First-principles data

ScCu2Al (Fm-3m) was studied in r2SCAN, where its E_hull equals 0.0 meV/atom, its atomisation energy per atom equals 4.29 eV per atom, its DOS at the Fermi level equals 0.37 per eV per atom, its Sommerfeld parameter γ from the bare DOS at E_F equals 3.44 mJ/(mol K²) and its density ρ equals 5.66 g/cm3.

Within r2SCAN, orthorhombic CeYbS₃ (#63) is found to have an E_hull of 0.0 meV/atom, an atomisation energy per atom of 5.25 eV per atom, a DOS at the Fermi level of 1.59 per eV per atom, a Sommerfeld parameter γ from the bare DOS at E_F of 18.75 mJ/(mol K²) and a density ρ of 5.83 g/cm3.

amorphous 53.8In₂O₃-32.3SiO₂-13.8ZnO (mol%) was studied in r2SCAN+rVV10 (remark: a learned potential made the glass), where its S_vib(300 K) equals 2.48 k_B per atom and its zero-point energy per atom equals 70.4 meV/atom.

Within PBEsol+DMFT, monoclinic Ti₂NbSiGe₅ (#5) (at 8 GPa) is found to have a γ of 7.047 mJ/(mol K²).

trigonal YMgCu₂Si₂ (#164) was studied in r2SCAN, where its E_hull equals 48 meV/atom, its atomisation energy per atom equals 4.31 eV per atom, its DOS at the Fermi level equals 0.35 per eV per atom, its Sommerfeld parameter γ from the bare DOS at E_F equals 4.98 mJ/(mol K²) and its density ρ equals 4.99 g/cm3.

hexagonal Zr₄AlSnC₂ (#187) was studied in r2SCAN, where its E_hull equals 33 meV/atom, its atomisation energy per atom equals 6.42 eV per atom, its DOS at the Fermi level equals 0.31 per eV per atom, its Sommerfeld parameter γ from the bare DOS at E_F equals 5.92 mJ/(mol K²), its density ρ equals 6.26 g/cm3 and its formation energy E_f calculated with spin–orbit coupling (SOC) equals -0.817 eV per atom.

orthorhombic WNi (#63) was studied in PBEsol+DMFT, where its γ equals 3.826 mJ/(mol K²).

antiperovskite Fe₃SnC was studied in r2SCAN, where its E_hull equals 171 meV/atom, its atomisation energy per atom equals 4.80 eV per atom, its DOS at the Fermi level equals 0.42 per eV per atom, its Sommerfeld parameter γ from the bare DOS at E_F equals 4.90 mJ/(mol K²), its density ρ equals 8.17 g/cm3 and its formation energy E_f calculated with spin–orbit coupling (SOC) equals 0.172 eV per atom.

orthorhombic SrBi₃ (#71) was studied in r2SCAN+rVV10, where its E_hull equals 76 meV/atom, its atomisation energy per atom equals 2.86 eV per atom, its DOS at the Fermi level equals 0.49 per eV per atom, its Sommerfeld parameter γ from the bare DOS at E_F equals 4.64 mJ/(mol K²), its density ρ equals 9.19 g/cm3 and its formation energy E_f calculated with spin–orbit coupling (SOC) equals -0.474 eV per atom. Measurements on SrBi3 (Pm-3m) find a Sommerfeld coefficient of 10.24 mJ/(mol K²) (from the heat capacity, on a single crystal).

Within r2SCAN+rVV10, tetragonal Sr₂Pd₃AgBi₄ (#115) is found to have an E_hull of 26 meV/atom, an atomisation energy per atom of 3.63 eV per atom, a DOS at the Fermi level of 0.38 per eV per atom, a Sommerfeld parameter γ from the bare DOS at E_F of 9.0 mJ/(mol K²), a density ρ of 9.30 g/cm3 and a formation energy E_f calculated with spin–orbit coupling (SOC) of -0.530 eV per atom.

triclinic Ag₅Au₄Ga (#2) was studied in r2SCAN, where its E_hull equals 32 meV/atom, its atomisation energy per atom equals 3.16 eV per atom, its DOS at the Fermi level equals 0.26 per eV per atom, its Sommerfeld parameter γ from the bare DOS at E_F equals 6.2 mJ/(mol K²), its density ρ equals 13.46 g/cm3 and its formation energy E_f calculated with spin–orbit coupling (SOC) equals -0.066 eV per atom.

Ta2VWN4 (P3m1) (-3.6% biaxial strain in the (0001) plane) was studied in PBEsol+DMFT, where its γ equals 4.320 mJ/(mol K²).

Within r2SCAN, orthorhombic Ag₂PbGeS₄ (#40) is found to have a phonon entropy S_ph(50 K) of 72.0 J/(mol K), a phonon entropy S_ph(100 K) of 144.8 J/(mol K), a phonon entropy S_ph(200 K) of 249.6 J/(mol K), a phonon entropy S_ph(298 K) of 321.6 J/(mol K), a phonon entropy S_ph(600 K) of 455.2 J/(mol K) and a phonon entropy S_ph(1000 K) of 556.0 J/(mol K).

monoclinic Cd₃Te₂Se (#9) was studied in r2SCAN+rVV10, where its phonon entropy S_ph(50 K) equals 60.0 J/(mol K), its phonon entropy S_ph(100 K) equals 128.4 J/(mol K), its phonon entropy S_ph(200 K) equals 219.6 J/(mol K), its phonon entropy S_ph(298 K) equals 277.2 J/(mol K), its phonon entropy S_ph(600 K) equals 380.4 J/(mol K) and its phonon entropy S_ph(1000 K) equals 456.0 J/(mol K).

Within r2SCAN, triclinic ZnAs (#2) is found to have a C_V at 50 K of 18.6 J/(mol K), a C_V at 100 K of 34.0 J/(mol K), a C_V at 200 K of 44.6 J/(mol K), a C_V at 298 K of 47.4 J/(mol K), a C_V at 600 K of 49.2 J/(mol K) and a C_V at 1000 K of 49.6 J/(mol K).

monoclinic Ba₂Cu₂Cd₂S₅ (#12) was studied in r2SCAN, where its C_V at 50 K equals 107 J/(mol K), its C_V at 100 K equals 184 J/(mol K), its C_V at 200 K equals 242 J/(mol K), its C_V at 298 K equals 258 J/(mol K), its C_V at 600 K equals 271 J/(mol K) and its C_V at 1000 K equals 273 J/(mol K).

Within r2SCAN, Sc2Rh4Ga3 (C2/m) is found to have an E_hull of 90 meV/atom, an atomisation energy per atom of 5.13 eV per atom, a DOS at the Fermi level of 0.25 per eV per atom, a Sommerfeld parameter γ from the bare DOS at E_F of 5.22 mJ/(mol K²) and a density ρ of 8.68 g/cm3.

Within r2SCAN, monoclinic AlNbO₄ (#12) is found to have a lowest zone-center optical phonon frequency (negative if imaginary) of 125.5 cm⁻¹, an average linear CTE at room temperature of 3.135 ppm/K, a Grüneisen constant γ at room temperature of 0.744, a heat capacity at room temperature under constant pressure of 104.40 J/(mol K) and an entropy at 298.15 K of 87.78 J/(mol K). Experimentally, AlNbO4 (C2/m) has a heat capacity of 98.88 J/(mol K) (polycrystal, 273 K, DSC).

Within PBEsol+DMFT, tetragonal WRu₂Ni (#139) is found to have a γ of 11.984 mJ/(mol K²).

Within r2SCAN, harmonic, rhombohedral HfZr₃C₂ (#166) is found to have an ω_upper/ω_lower of the lowest phonon gap (r2SCAN, 1 if none) of 1.97, a zero-point energy (ZPE) calculated with r2SCAN of 55.8 meV/atom, a vibrational entropy S_vib at 298 K (r2SCAN) of 140.4 J/(mol K) and a harmonic vibrational heat capacity per unit volume at 298 K calculated with r2SCAN of 1.965 MJ/(m³·K).

orthorhombic TiTa₂Si (#63) was studied in r2SCAN, where its E_hull equals 98 meV/atom, its atomisation energy per atom equals 6.73 eV per atom, its DOS at the Fermi level equals 0.57 per eV per atom, its Sommerfeld parameter γ from the bare DOS at E_F equals 5.40 mJ/(mol K²), its density ρ equals 10.8 g/cm3 and its formation energy E_f calculated with spin–orbit coupling (SOC) equals -0.422 eV per atom.

Within r2SCAN+rVV10, monoclinic Au₄In₂Bi₃ (#12) is found to have an E_hull of 101 meV/atom, an atomisation energy per atom of 3.15 eV per atom, a DOS at the Fermi level of 0.42 per eV per atom, a Sommerfeld parameter γ from the bare DOS at E_F of 8.82 mJ/(mol K²), a density ρ of 12.36 g/cm3 and a formation energy E_f calculated with spin–orbit coupling (SOC) of -0.017 eV per atom.

monoclinic Ni₂BiSbAs₂ (#4) was studied in PBEsol+DMFT, where its γ equals 5.160 mJ/(mol K²).

trigonal Fe₂Co₃Ge (#164) was studied in r2SCAN, where its C_V at 50 K equals 18.0 J/(mol K), its C_V at 100 K equals 71.4 J/(mol K), its C_V at 200 K equals 121.2 J/(mol K), its C_V at 298 K equals 136.2 J/(mol K), its C_V at 600 K equals 145.8 J/(mol K) and its C_V at 1000 K equals 148.2 J/(mol K).